Q: What does PBEsol give for C15 ZrNi2?
A: The volume is 13.5 Å³/atom.
In experiments on it, the volume is 13.78 Å³/atom (diffraction).

Task: estimate the r2SCAN+rVV10 result for Fr6PoO6 (space group R-3).
Answer: nearest neighbours (Po–O) 2.09 Å and nearest neighbours (Fr–O) 2.87 Å

Task: estimate the r2SCAN result for Sr2Zn3Al2 (space group C2/m).
Answer: bulk modulus 46 GPa

Q: What does r2SCAN+rVV10 give for Ba2ZnSi2S7 (space group C2/c) (for T = 600 K)?
A: The lattice thermal conductivity is 1.1 W/(m K), the isotopically pure lattice thermal conductivity is 1.1 W/(m K), the lattice thermal conductivity in 100 nm grains is 0.83 W/(m K), the lattice thermal diffusivity is 0.68 mm²/s, the isochoric heat capacity is 1.59 MJ/(m³ K) and the heat capacity weighted anharmonic linewidth percent of frequency is 5.0.

Q: What does r2SCAN+rVV10 give for the hexagonal Tb(10-11)/SiO2(001) [I-42d] interface, coincidence cell 2?
A: The shortest distance across is 2.22 Å and the interface dipole is -2.18 eV.

Task: estimate the r2SCAN+rVV10 result for amorphous Al0.82Zr0.13Ta0.05O1.62 (remark: a learned potential made the glass; this method failed its lab check; its conductivities tend to be low).
Answer: Allen-Feldman thermal conductivity (600 K) 1.57 W/(m K)

Q: What does LDA give for BSi2As (space group I-42d) ((100) biaxial strain, ε = +1%) (remark: without LO-TO splitting)?
A: The highest zone-center phonon is 741 cm-1.

Task: estimate the r2SCAN+U result for CoPtF6 (space group P-31c).
Answer: mean phonon frequency (Co) 212 cm-1, mean phonon frequency (Pt) 196 cm-1 and mean phonon frequency (F) 339 cm-1

Q: What does r2SCAN give for Ba2Nb2TeO10 (space group Pbca)?
A: The nearest neighbours (Nb–O) is 1.79 Å, the nearest neighbours (Te–O) is 1.89 Å and the nearest neighbours (Ba–O) is 2.76 Å.

Q: What does r2SCAN give for Ag3AmF7 (space group Cm)?
A: The effective density of valence states at 300 K is 4.1e+20 per cm³, the distance to the next valence band of its spin is 0.04 eV and the distance to the valence top of the other spin is 0.10 eV.

Task: estimate the r2SCAN result for Ca2Ni2Ir (space group C2/c).
Answer: field gradient Vzz (Ca) -2.31 ×10²¹ V/m², field gradient's asymmetry (Ca) 0.67, quadrupole coupling size (Ca) 2.28 MHz, highest NQR line (Ca) 0.465 MHz and field gradient Vzz (Ni) 3.36 ×10²¹ V/m²

Task: estimate the r2SCAN + SOC result for SnAs2Se4 (space group R-3m).
Answer: r2SCAN gap with the coupling 0.36 eV